1. Ba4Ga6O12Te (I-43m), temperature: 300: HSE HSE06 lattice thermal conductivity along the most conductive direction at 300 K 1.52 W/(m·K), isotopically pure mean κ_L at 300 K (HSE06, BTE) 1.55 W/(m·K), proportion of heat-carrying phonon scattering due to 4-phonon interactions at 300 K (Peierls-Boltzmann equation, HSE06 hybrid functional) 13.2 %, phonon mean free path at 50% cumulative lattice thermal conductivity at 300 K (BTE, HSE06) 28.5 nm, 300 K lattice thermal conductivity (LTC) along a from the Peierls–Boltzmann equation using HSE06 1.52 W/(m·K), lattice thermal conductivity κ_b at 300 K from HSE06 BTE calculations 1.52 W/(m·K)
2. wolframite-type magnesium molybdate: DFT-LDA V/N 10.5 Å³/atom; vs experimental value: MgMoO4 (C2/m): volume = 13.23 Å³/atom (293 K, diffraction)
3. Ge2SbTe4 (C2/m), point defect N_i: r2SCAN+rVV10 effective volume of one added nitrogen atom 14.5 Å^3, change in total cell magnetisation on addition of one nitrogen atom 0.00 μ_B
4. C2H8B2F6LiNO (Cmcm): r2SCAN+rVV10 and r2SCAN electron Fröhlich coupling constant 3.16, E_b (electron polaron) 224 meV, electron polaron mass 2.1 m₀, valence-band Fröhlich constant 6.93, ⟨ħω_LO⟩ 68 meV
5. Al2CS (I-42d): r²SCAN V/N 15.2 Å³/atom
6. RuNi2Pt2Pd (P4mm): r²SCAN (remark: doubtful) total magnetic moment per atom 0.22 μ_B/atom
7. Li2La2Si3 (Cmcm), p-type transport: r2SCAN with spin–orbit coupling (remark: The undoped crystal's own electrons and holes change the coefficient by 10 μV/K or more up to 10²⁰ per cm³ at 300 K, up to 10²¹ at 600 K and up to 10²¹ at 900 K, and the second set's often at heavier doping and lower temperature too. Those values, of which some even have their sign reversed, hang on the overlap, and on giving electrons and holes the same relaxation time. r2SCAN can close a real gap. HSE06 gives these bands no gap) maximum power factor divided by relaxation time at 300 K 2.4 ×10¹⁰ W/(m K² s), maximum power factor divided by relaxation time at 600 K 3.8 ×10¹⁰ W/(m K² s), maximum power factor divided by relaxation time at 900 K 3.2 ×10¹⁰ W/(m K² s)
8. CaCuPu2O8 (Cmmm): r2SCAN+U Pu–O nearest-neighbor distance 1.88 angstrom, Cu–O nearest-neighbor distance 1.98 angstrom, Ca–O nearest-neighbor distance 2.17 angstrom